Calculated properties

Calculations on cubic intermetallic TaCoNiGa in F-43m with r²SCAN yield a sizes of spin moments (with spin-orbit coupling, Co) of 1.34 μB.
Calculations on trigonal HfS2(0001) with an orthorhombic SrSn(001) overlayer with r2SCAN+rVV10 (remark: this method failed a lab check: work of separation) yield a work of separation of 0.68 J/m².
Calculations on a disordered solid solution of CuInxAl1−xTe2 (x = 0.35) in I-42d with r2SCAN+rVV10 yield a formation energy of -0.37 eV/atom.
Calculations on the 119Sn Mössbauer spectrum of Y3PdAl3Sn2 in P-62m with r²SCAN yield an isomer shift against CaSnO3 or SnO2 (Sn) of 1.78 mm/s, a quadrupole splitting (Sn) of 1.30 mm/s, a field gradient Vzz (Sn) of -15.7 ×10²¹ V/m² and a field gradient's asymmetry (Sn) of 0.00.
With GW (G₀W₀@r2SCAN), we obtain for rhombohedral MgMnC2O6 in R-3 a computed least direct gap of 7.05 eV, a computed band gap with spin-orbit coupling of 6.99 eV, a quasiparticle weight at valence top of 0.77 and a quasiparticle weight at conduction bottom of 0.80.
Calculations on monoclinic thallium indium fluoride (TlInF4) in C2/c with r²SCAN yield an energy above hull of 0.0 meV/atom, a cohesive energy of 3.89 eV/atom, a density of 6.51 g/cm³ and a formation energy with spin-orbit coupling of -2.521 eV/atom.
Calculations on tetragonal strontium silver gallium nitride (SrAgGaN) in P4/nmm with HISS+SOC yield a density of states within about 0.2 eV of the Fermi level of 0.221 states/eV per atom.
Calculations on monoclinic intermetallic Fe2Ni5Rh5 in C2/m with r²SCAN yield a field gradient Vzz (Fe) of -2.01 ×10²¹ V/m² and a field gradient's asymmetry (Fe) of 0.53.
Calculations on monoclinic strontium bismuth oxide (Sr4Bi2O) in P21/m with HSE yield a computed band gap of 0.57 eV.
Calculations on orthorhombic intermetallic MgIn2Sn5 in Imm2 with r²SCAN yield an interband ε2 (3 eV) of 7.8 and an interband ε2 (5 eV) of 1.6.
Calculations on Hf2CoCu in P21/m with r²SCAN yield an elastic constant (C44) of 74.8 GPa, an elastic constant (C55) of 31.1 GPa, an elastic constant (C66) of 79.5 GPa, an elastic constant (C15) of 13.5 GPa, an elastic constant (C25) of 4.4 GPa and an elastic constant (C35) of -7.0 GPa.
With revPBE+D3, we obtain for pyrochlore yttrium dititanate in Fd-3m a volume of 11.7 Å³/atom. As measured, it has a volume of 11.70 Å³/atom (293 K, diffraction).
Calculations on Ac4Se3STe2 in Cm (-0.5% uniaxial strain along [010]) with r²SCAN yield a volume of 35.5 Å³/atom.
With r2SCANh, we obtain for ZrSn2Se4 in Pbam a computed band gap of 1.38 eV.
With r²SCAN, we obtain for tetragonal lithium uranium nitride (Li3UN3) in I4mm a computed band gap of 0.71 eV.
Calculations on rhombohedral InSe(0001) with an orthorhombic Ti3B4(001) overlayer with r2SCAN+rVV10 (remark: this method failed a lab check: work of separation) yield a work of separation of 1.64 J/m².
With r2SCAN+rVV10, we obtain for Cmmm Ta5B6(010) on Pm-3m TmTl(110) a shortest distance across of 2.49 Å.
With r2SCAN+SOC, we obtain for Sr3Zn2P4 in C2/m (remark: The undoped crystal's own electrons and holes change the coefficient by 10 μV/K or more up to 10²⁰ per cm³ at 300 K, up to 10²⁰ at 600 K and up to 10²⁰ at 900 K, and the second set's often at heavier doping and lower temperature too. Those values, of which some even have their sign reversed, hang on the overlap, and on giving electrons and holes the same relaxation time. r2SCAN can close a real gap. HSE06 gives these bands a gap of 0.26 eV) a undoped Seebeck coefficient (300 K) of -5 μV/K, a undoped Seebeck coefficient (600 K) of -4 μV/K and a undoped Seebeck coefficient (900 K) of -6 μV/K.
Calculations on NpIr2Si2 in P4/nmm with r²SCAN yield a states at the Fermi level per eV per atom of its element (Np 6d) of 0.54, a states at the Fermi level per eV per atom of its element (Np 5f) of 0.59, a states at the Fermi level per eV per atom of its element (Ir 5d) of 0.30 and a states at the Fermi level per eV per atom of its element (Si 3p) of 0.26.
Calculations on orthorhombic intermetallic Cr2CoIr5 in Amm2 with r2SCAN+SOC yield an orbital moments (spins along c, Co) of 0.073 μB and an orbital moments (spins along a, Co) of 0.077 μB.
With r²SCAN, we obtain for hexagonal europium copper arsenide (EuCuAs) in P63/mmc a magnetic moment of 2.33 μB/atom. In experiments on it, the saturation moment per atom is 2.333 μB (hexagonal Ni2In-type, single crystal, in a saturating field, 2 K, vibrating sample magnetometry).
Calculations on triclinic V2Si2O7 in P-1 with HSE06, on the structure from r2SCAN+U, of the electrons alone, at long wavelengths yield a refractive index in HSE06 of 1.882 and a birefringence in HSE06 of 0.126.
Calculations on a graphite contact to PbI2 monolayer with r2SCAN+rVV10 yield a unrelaxed work of separation of 0.219 J/m², a work function of the contact of 4.28 eV and a change of vacuum level on adding the sheet of 0.0956 eV.
Calculations on orthorhombic potassium nickel phosphide (K2NiP) in Cmcm (double counting: fixed, kelvin: 600) with PBEsol+DMFT at 600 K with a fixed double counting yield a magnetic ions' share of the states at the poorer edge of the gap by DMFT, taken as 0 if there is no gap or a wide band sets it of 31 %.
Calculations on the (0001) facet of rhombohedral thallium praseodymium telluride (TlPrTe2) in R-3m (top layer half a plane of Tl, then Te) with r2SCAN+rVV10 (remark: 4f levels left out) yield a computed gap at face of 0.72 eV.
With r2SCAN+rVV10, we obtain for P63/mmc Zr(10-10) on P-31m Li2ZrF6(10-11) a shortest distance across of 2.19 Å and an interface dipole of 0.01 eV.
Calculations on monoclinic AlSc4SeS2 in P2/m with SevenNet-l3i5 (machine-learned potential) yield a formation energy of -1.37 eV/atom.
With r²SCAN, we obtain for orthorhombic intermetallic FeRuIr in Imm2 a magnetic moment of 0.00 μB/atom.
With r²SCAN, we obtain for tetragonal intermetallic FeRuRh2Ir4 in P4/mmm an elastic constant (C11) of 486 GPa, an elastic constant (C12) of 237 GPa, an elastic constant (C13) of 220 GPa, an elastic constant (C33) of 473 GPa, an elastic constant (C44) of 218 GPa and an elastic constant (C66) of 232 GPa.
Calculations on hexagonal SrAgP(10-10) with a hexagonal Ta3AlC2(0001) overlayer with r2SCAN+rVV10 (remark: this method failed a lab check: work of separation) yield a work of separation of 2.37 J/m².
With r²SCAN, we obtain for tetragonal intermetallic Ta5NbMn4 in P4/mmm a shear modulus of 105 GPa, a Young's modulus of 273 GPa, a Poisson ratio of 0.31, a density of 13.5 g/cm³, a hydrostatic bulk modulus of 235 GPa and a universal anisotropy index of 0.24.
Calculations on ZrTi2N4 in Cmcm with MACE-MPA-0 (machine-learned potential) yield a bulk modulus of 254 GPa.